Calculated properties

- InSe (Pnnm): r²SCAN+rVV10 electron mass (along b) 0.11 m_e, electron mass (along c) 0.39 m_e, electron mass (along a) 0.44 m_e; vs measured: InSe (R3m): electron mass 0.141 m_e (in the basal plane); InSe (γ, R3m): electron mass 0.081 m_e (along c, cyclotron resonance)
- ordered Sr0.25Ca0.75VO3 (Pm, monoclinic): r²SCAN+U electron mass (at 16° from [101]) 0.67 m_e, electron mass (at 15° from [10−1]) 0.80 m_e, electron mass (along b) 6.4 m_e
- INaO6Pd (P-31c, trigonal): DFT-r2SCAN electron mass (in the ab plane) 3.5 m_e, electron mass (along c) 35 m_e
- NpO2Cl2 (Pnma): DFT-r2SCAN electron mass (along b) 4.7 m_e
- Fe2NaO12P3Zn (P212121, orthorhombic): r²SCAN+U electron mass (along a) 25 m_e
- BaCr(BO3)2 (P-1): r²SCAN+U electron mass (at 10° from [110]) 0.59 m_e, electron mass (at 10° from [1−10]) 1.5 m_e, electron mass (at 8° from the normal to the ab plane) 5.7 m_e
- AgCl5FeTl (C2/c, monoclinic): r²SCAN+U+rVV10 electron mass (at 12° from the normal to the ab plane) 32 m_e, electron mass (along b) 33 m_e
- copper uranate (P21/c, monoclinic): DFT-r2SCAN electron mass (at 8° from the normal to the bc plane) 2.0 m_e, electron mass (along b) 4.5 m_e, electron mass (at 8° from c) 8.8 m_e
- AmO6Sr2Ta (P21/c, monoclinic): DFT-r2SCAN electron mass (at 12° from the normal to the ab plane) 3.8 m_e, electron mass (at 12° from a) 4.6 m_e, electron mass (along b) 6.1 m_e
- sulfur (P212121, orthorhombic): r²SCAN+rVV10 electron mass (along b) 0.66 m_e, electron mass (along c) 0.74 m_e, electron mass (along a) 2.3 m_e
- HfSnTe3 (Pnma, orthorhombic): r²SCAN+rVV10 electron mass (along b) 0.16 m_e, electron mass (along a) 9.4 m_e, electron mass (along c) 18 m_e
- NiO6Pt3 (Cmmm, orthorhombic): r²SCAN+U electron mass (along c) 0.81 m_e, electron mass (along b) 1.0 m_e, electron mass (along a) 1.9 m_e
- ordered BeBr0.5Cl1.5 (Cm, monoclinic): r²SCAN+rVV10 electron mass (along b) 0.54 m_e, electron mass (at 13° from c) 0.60 m_e, electron mass (at 13° from the normal to the bc plane) 0.73 m_e
- MnC4H4O4·4H2O (P-1, triclinic): r²SCAN+U+rVV10 electron mass (at 28° from [01−1]) 1.6 m_e, electron mass (at 7° from [011]) 2.4 m_e, electron mass (at 4° from the normal to the bc plane) 8.9 m_e
- C4H10Al3FNO13P3 (P-1, triclinic): r²SCAN+rVV10 electron mass (at 3° from [011]) 0.68 m_e, electron mass (at 10° from [1−11]) 0.71 m_e, electron mass (at 24° from [11−1]) 1.0 m_e
- Br7Ge2Na2Rb (Imm2, orthorhombic): r²SCAN+rVV10 electron mass (along a) 0.079 m_e, electron mass (along c) 1.2 m_e